Within DFT-r2SCAN, sodium thiocyanate (Pnma) is found to have a clamped-ion dielectric permittivity ε(∞) of 2.66, an ionic dielectric constant of 2.08, a RI of 1.63, an optical birefringence of 0.245, an electronic zero-frequency reflectivity R(0) of 0.058 and an αe of 6.41 Å³ per formula unit.
AgSbSe2F6 (C2/c) was studied in DFT-r2SCAN, where its clamped-ion dielectric permittivity ε(∞) equals 2.93, its ionic dielectric constant equals 3.65, its RI equals 1.71, its optical birefringence equals 0.066, its electronic zero-frequency reflectivity R(0) equals 0.069 and its αe equals 17.1 Å³ per formula unit.
Ca2ZnN2 (I4/mmm) was studied in DFT-HSE06, where its clamped-ion dielectric permittivity ε(∞) equals 5.26, its RI equals 2.29, its optical birefringence equals 0.335, its electronic zero-frequency reflectivity R(0) equals 0.154 and its αe equals 11.2 Å³ per formula unit.
Ba3SiS5 (I4/mcm) was studied in DFT-HSE06, where its clamped-ion dielectric permittivity ε(∞) equals 4.73, its RI equals 2.17, its optical birefringence equals 0.017, its electronic zero-frequency reflectivity R(0) equals 0.137 and its αe equals 31.6 Å³ per formula unit.
orthorhombic perovskite HoGaO3 was studied in DFT-HSE06, where its clamped-ion dielectric permittivity ε(∞) equals 4.01, its RI equals 2.00, its optical birefringence equals 0.029, its electronic zero-frequency reflectivity R(0) equals 0.111 and its αe equals 6.48 Å³ per formula unit.
Within DFT-HSE06, calcium bismuthide (P-3m1) is found to have a clamped-ion dielectric permittivity ε(∞) of 8.98, a RI of 3.00, an optical birefringence of 0.207, an electronic zero-frequency reflectivity R(0) of 0.249 and an αe of 30.4 Å³ per formula unit.
Within r2SCAN+U and HSE06, La2MnTiO6 (P21/c) is found to have a clamped-ion dielectric permittivity ε(∞) of 4.81, an ionic dielectric constant of 30.5, a RI of 2.19, an optical birefringence of 0.029, an electronic zero-frequency reflectivity R(0) of 0.140 and an αe of 17.1 Å³ per formula unit.
Within r2SCAN+U and HSE06, Ca2MnHfO6 (P21/c) is found to have a clamped-ion dielectric permittivity ε(∞) of 4.88, an ionic dielectric constant of 18.2, a RI of 2.21, an optical birefringence of 0.016, an electronic zero-frequency reflectivity R(0) of 0.142 and an αe of 15.5 Å³ per formula unit.
Sn2O(SO4) (P-421c) was studied in DFT-HSE06, where its clamped-ion dielectric permittivity ε(∞) equals 3.41, its RI equals 1.85, its optical birefringence equals 0.007, its electronic zero-frequency reflectivity R(0) equals 0.088 and its αe equals 14.4 Å³ per formula unit.
CaYO(BO3) (Pnma) was studied in DFT-r2SCAN, where its clamped-ion dielectric permittivity ε(∞) equals 3.14, its ionic dielectric constant equals 6.97, its RI equals 1.77, its optical birefringence equals 0.046, its electronic zero-frequency reflectivity R(0) equals 0.077 and its αe equals 8.91 Å³ per formula unit.
Na4FeO3 (Cc) was studied in r2SCAN+U and HSE06, where its clamped-ion dielectric permittivity ε(∞) equals 2.98, its ionic dielectric constant equals 4.84, its RI equals 1.73, its optical birefringence equals 0.084, its electronic zero-frequency reflectivity R(0) equals 0.071 and its αe equals 11.2 Å³ per formula unit.
Ca3Ti2O7 (Imm2) was studied in DFT-HSE06, where its clamped-ion dielectric permittivity ε(∞) equals 4.36, its RI equals 2.09, its optical birefringence equals 0.023, its electronic zero-frequency reflectivity R(0) equals 0.124 and its αe equals 18.3 Å³ per formula unit. In the lab, Ca3Ti2O7 (Cmc21) shows a refractive index of 2.22 (at 589 nm, in the basal plane).
K2Pb2O3 (I213) was studied in DFT-r2SCAN, where its clamped-ion dielectric permittivity ε(∞) equals 4.68, its ionic dielectric constant equals 5.03, its RI equals 2.16, its optical birefringence equals 0.000, its electronic zero-frequency reflectivity R(0) equals 0.135 and its αe equals 19.8 Å³ per formula unit.
Within r2SCAN and r2SCAN+rVV10, protactinium pentachloride (C2/c) is found to have a clamped-ion dielectric permittivity ε(∞) of 3.41, an ionic dielectric constant of 3.51, a RI of 1.85, an optical birefringence of 0.168, an electronic zero-frequency reflectivity R(0) of 0.089 and an αe of 19.1 Å³ per formula unit.
Within r2SCAN and r2SCAN+rVV10, 2H-MoSe2 (P63/mmc) is found to have a clamped-ion dielectric permittivity ε(∞) of 12.9, an ionic dielectric constant of 0.30, a RI of 3.59, an optical birefringence of 1.395, an electronic zero-frequency reflectivity R(0) of 0.319 and an αe of 11.8 Å³ per formula unit. When it is measured, the electronic permittivity is 17.1 (2H, in the basal plane, infrared reflectivity), the refractive index is 4.22 and the size of the birefringence is 1.44 (layered, uniaxial, at 1550 nm, optically negative, spectroscopic ellipsometry).
LaAcBe2O5 (Cc) was studied in DFT-r2SCAN, where its clamped-ion dielectric permittivity ε(∞) equals 4.12, its min ω_opt(Γ) equals 66 cm^-1, its maximum zone-center phonon frequency with LO-TO splitting equals 904 cm^-1 and its mean infrared-active phonon frequency equals 91 cm^-1.